{"compound": "Ca2LaRuC4", "space_group": "C2/m", "method": "DFT-r2SCAN", "ε1 at 633 nm": 8.9, "optical dielectric constant (imaginary part, 633 nm)": 9.8}
{"compound": "BeIn2S4", "space_group": "I-42m", "method": "DFT-r2SCAN", "electron DOS effective mass [m_0]": 0.23, "effective conduction band density of states (300 K) [per cm³]": 2.8e+18, "spacing of the two lowest CBs [eV]": 1.65, "mh* [m_0]": 2.0, "mdh* [m_0]": 5.5, "Nv at room temperature [per cm³]": 3.2e+20}
{"compound": "TaNi3", "space_group": "P21/m", "method": "DFT-r2SCAN", "Im ε_inter at ħω = 0.5 eV": 45, "Im ε_inter at ħω = 0.75 eV": 37, "Im ε_inter at ħω = 1 eV": 34, "Im ε_inter at ħω = 1.25 eV": 31, "Im ε_inter at ħω = 1.5 eV": 29, "Im ε_inter at ħω = 2 eV": 29}
{"compound": "La2Co2AlC", "space_group": "Immm", "method": "DFT-r2SCAN", "elastic modulus c11 [GPa]": 153, "elastic modulus c12 [GPa]": 65.9, "elastic modulus c13 [GPa]": 60.5, "elastic modulus c22 [GPa]": 224, "elastic modulus c23 [GPa]": 34.0, "elastic modulus c33 [GPa]": 115}
{"compound": "Pm-3m LaAlO3(110) on P4/nmm BiOF(001), fit 2", "method": "r2SCAN+rVV10 with HSE06 band edges", "valence band lineup (LaAlO3 measured from BiOF) [eV]": 0.639, "conduction band lineup (LaAlO3 measured from BiOF) [eV]": 1.30}
{"compound": "Cs3SrGe2Cl9", "space_group": "P-3m1", "method": "r2SCAN+rVV10 shifted to the HSE06 gap", "ordinary-ray index of refraction at a wavelength of 589 nm": 2.01, "refractive index along the c axis at 589 nm": 1.99}
{"compound": "HfGeO4", "space_group": "Cmmm, no. 65", "method": "DFT-HSE06", "Debye characteristic temperature from elastic data [K]": 594.7}
{"compound": "PdY3O", "space_group": "Cmcm, no. 63", "method": "DFT-r2SCAN", "4d-projected local density of states at the Fermi level per eV per yttrium atom": 0.96, "4d-projected local density of states at the Fermi level per eV per palladium atom": 0.20, "2p-projected local density of states at the Fermi level per eV per oxygen atom": 0.035}
{"compound": "C15 Cr2Ti", "system": "single copper impurity atom", "method": "DFT-r2SCAN", "dissolution energy of copper [eV]": 0.77, "solution enthalpy ΔH_sol of Cu at the solid solubility limit [eV]": 1.12, "change in supercell volume due to one Cu atom [Å³]": 0.4, "enthalpy of solution at saturation relative to that from the pure element [eV]": 0.35}
{"compound": "Ba2SbO5", "space_group": "Pnma, no. 62", "method": "DFT-r2SCAN", "EFG Vzz (Sb) [×10²¹ V/m²]": -12.8, "EFG asymmetry parameter η at the Sb site": 0.22, "magnitude of CQ(Sb) [MHz]": 168, "max. NQR freq. (Sb) [MHz]": 49.9}
{"compound": "SnPF7", "space_group": "P1, no. 1", "method": "r2SCAN and r2SCAN+rVV10", "remark": "signs depend on the cell's orientation", "EO coefficient r21 [pm/V]": -0.29, "EO coefficient r12 [pm/V]": -0.22, "EO coefficient r61 [pm/V]": -0.22, "EO coefficient r32 [pm/V]": 0.20, "EO coefficient r43 [pm/V]": -0.17, "EO coefficient r52 [pm/V]": 0.06}
{"compound": "L10 FeNi", "space_group": "P4/mmm, no. 123", "system": "+1.5% uniaxial strain along [100]", "method": "MACE-MPA-0 (machine-learned potential)", "lowest optical phonon frequency at Γ (imaginary shown as negative) [1/cm]": 166.9}
{"compound": "L12 MnNi3", "space_group": "Pm-3m", "system": "(100) surface, ending in MnNi over 2 Ni", "method": "DFT-r2SCAN", "WF [eV]": 4.5}
{"compound": "FeKO2", "space_group": "Pbca, no. 61", "method": "PBE+D3", "m_spin(Fe) [μB]": 3.18, "measured": "ordered moment = 3.91 μB (for Fe, neutron powder diffraction)"}
{"compound": "Cu2Cr3HfSe8", "space_group": "R-3m", "method": "DFT-r2SCAN", "magnitude of CQ(Cr) [MHz]": 4.17, "max. NQR freq. (Cr) [MHz]": 2.09, "EFG Vzz (Hf) [×10²¹ V/m²]": 3.01, "EFG asymmetry parameter η at the Hf site": 0.00, "magnitude of CQ(Hf) [MHz]": 245, "max. NQR freq. (Hf) [MHz]": 52.6}
{"compound": "Cu2Bi2CaO4Se2", "space_group": "I4/mmm, no. 139", "method": "r2SCAN+rVV10", "EFG Vzz (Ca) [×10²¹ V/m²]": -1.80, "EFG asymmetry parameter η at the Ca site": 0.00, "magnitude of CQ(Ca) [MHz]": 1.77, "max. NQR freq. (Ca) [MHz]": 0.380, "EFG Vzz (Bi) [×10²¹ V/m²]": -25.4, "EFG asymmetry parameter η at the Bi site": 0.00}
{"compound": "InCu4Lu", "space_group": "F-43m, no. 216", "system": "+3.6% biaxial strain in the (001) plane, other dimensions held", "method": "PET-MAD-S 1.6 (machine-learned potential)", "lowest optical phonon frequency at Γ (imaginary shown as negative) [1/cm]": 105.2}
{"compound": "MoMn2B4", "space_group": "Immm", "system": "j: 0.53, double counting: fixed, kelvin: 600", "method": "PBEsol+DMFT at 600 K with J = 0.53 eV and a fixed double counting, paramagnetic", "paramagnetic DMFT band gap [eV]": 0.0, "DMFT mass enhancement": 2.20, "Sommerfeld constant per formula unit calculated within DMFT [mJ/(mol K²)]": 47.3, "largest screened local moment along one axis from paramagnetic DMFT [μB]": 1.00, "largest DMFT instantaneous on-site magnetic moment (z component) [μB]": 2.03}
{"compound": "Ti2PbO6", "space_group": "C2/m, no. 12", "system": "Pb-site Al, in equilibrium with the phases into which the crystal would decompose", "method": "r2SCAN with HSE06 band edges", "midgap formation energy [eV]": 1.72}
{"compound": "LiNaB2N2H10", "space_group": "P-1, no. 2", "method": "DFT-r2SCAN", "average Bader volume of Na [Å³]": 9.4, "average Bader volume of Li [Å³]": 3.3, "average Bader volume of B [Å³]": 2.9, "average Bader volume of N [Å³]": 16.5, "average Bader volume of H [Å³]": 8.6}
{"compound": "PdNa2F3Cl", "space_group": "Amm2, no. 38", "method": "DFT-PBEsol", "remark": "doubtful", "mh* (harmonic average over directions) [m_0]": 1.127}
{"compound": "sapphire (Al2O3)", "system": "Al-site C neighboring Al-site Zn", "method": "DFT-HSE06", "remark": "C_Al–Zn_Al(-6) has rearranged away from the named sites; the host may rearrange around C_Al–Zn_Al(-6); C_Al–Zn_Al(-6) may not be converged; the host may rearrange around C_Al(-3)", "binding energy for Fermi level at the conduction band minimum (energy released on pairing) [eV]": 2.22}
{"compound": "(0 0 1) CuNi2MnMg2 surface", "space_group": "Cmcm, no. 63", "method": "DFT-r2SCAN", "surface formation energy [J/m²]": 1.6}
{"compound": "InAg3La2", "space_group": "Fmmm, no. 69", "method": "DFT-r2SCAN", "EFG Vzz (In) [×10²¹ V/m²]": 16.7, "EFG asymmetry parameter η at the In site": 0.16, "magnitude of CQ(In) [MHz]": 311, "max. NQR freq. (In) [MHz]": 51.7}
{"compound": "Cs3Fe2F9", "space_group": "P63/mmc", "method": "r2SCAN+U", "avg. spin mag. moment per Fe (own + induced) [μB]": 5}
{"compound": "BaFeZnP2", "space_group": "P4/nmm", "method": "DFT-r2SCAN", "atomic volume [Å³/atom]": 20}
{"compound": "Ba2In2O5", "space_group": "C2/m", "method": "DFT-r2SCAN", "frequency of the most intense IR-active phonon [1/cm]": 547, "intensity of the strongest IR band [km/mol]": 909, "total infrared intensity [km/mol]": 5896, "highest LO frequency of the IR-active modes [1/cm]": 633}
{"compound": "Ga6Al2Hf", "space_group": "P6/mmm, no. 191", "method": "SevenNet-0 (machine-learned potential)", "atomic volume [Å³/atom]": 18}
{"compound": "MoZnF6", "space_group": "I4/mmm, no. 139", "method": "DFT-PBEsol", "atomic volume [Å³/atom]": 16}
{"compound": "In2ZrY", "space_group": "Fm-3m, no. 225", "method": "rev-vdW-DF2", "density of states within about 0.2 eV of the Fermi energy [states/eV per atom]": 1.251, "mean Fermi velocity ⟨vF⟩ [10⁵ m/s]": 2.789}
{"compound": "AlSiScON glass (26.1 at.% Al, 10.9 at.% Si, 6.5 at.% Sc, 28.3 at.% O and 28.3 at.% N)", "method": "r2SCAN+rVV10", "remark": "a learned potential made the glass", "constant-volume specific heat (harmonic approximation, 100 K) [J/g·K]": 0.206, "constant-volume specific heat (harmonic approximation, 150 K) [J/g·K]": 0.368, "constant-volume specific heat (harmonic approximation, 200 K) [J/g·K]": 0.514, "constant-volume specific heat (harmonic approximation, 250 K) [J/g·K]": 0.634, "constant-volume specific heat (harmonic approximation, 300 K) [J/g·K]": 0.731, "constant-volume specific heat (harmonic approximation, 400 K) [J/g·K]": 0.868}
{"compound": "Cr2VS4", "space_group": "Cm", "system": "at 300 K", "method": "DFT-r2SCAN", "κL [W m-1 K-1]": 12, "lattice thermal conductivity κ_pure of isotopically pure material [W m-1 K-1]": 12, "phonon thermal conductivity κph in grains of size 100 nm [W m-1 K-1]": 6.8, "lattice contribution to the thermal diffusivity [mm²/s]": 5.2, "heat capacity at constant volume (Cv) [MJ/(m³ K)]": 2.21, "heat-capacity-weighted anharmonic linewidth (% of frequency)": 0.73}